Calculated properties

GaAl4Sb5 in R3m, (11-20) surface, 8.7 Å film; DFT (LDA); surface electron affinity: 4.18 eV
Cs2PtC2 in P-3m1, (11-20) surface, 8.4 Å film; HSE06@PBE; surface electron affinity: 1.40 eV
ordered Ga0.5Al0.5Sb in P3m1, (11-20) surface, film thickness 6.5 Å; DFT-PBE; surface electron affinity: 4.56 eV
wurtzite InSb, (11-20) surface, film thickness 7.0 Å; DFT-PBE; surface electron affinity: 4.15 eV [observed: InSb (cubic, F-43m): surface electron affinity = 4.59 eV]
Sb2Se2Te in R3m, two-dimensional structure, layer count 2; vdW-DF-cx (remark: doubtful); surface electron affinity: 5.24 eV
beta-NaFeO2-type InLiSe2, (010) surface, film thickness 12.8 Å; r2SCAN+rVV10; surface electron affinity: 4.18 eV
lautite (AsCuS), (100) surface, film thickness 16.9 Å; BLYP; surface electron affinity: 3.96 eV
ordered In0.5Al0.5P0.5As0.5 in P3m1, (11-20) surface, film thickness 8.2 Å; hybrid DFT (HSE06); surface electron affinity: 3.54 eV
ZrTiO4 in Pmc21, (110) surface, 10.7 Å film; DFT-PBEsol; surface electron affinity: 4.19 eV
β-InSe, two-dimensional structure, layer count 2; DFT (LDA); surface electron affinity: 4.70 eV [observed: InSe (layered, R3m): surface electron affinity = 4.45 eV (few layers)]
MgZnTe2 in R3m, (11-20) surface, 8.8 Å film; DFT-PBE; surface electron affinity: 3.05 eV
ordered GeS0.5Se0.5 in P2_1/m, two-dimensional structure, layer count 2; DFT (LDA); surface electron affinity: 3.79 eV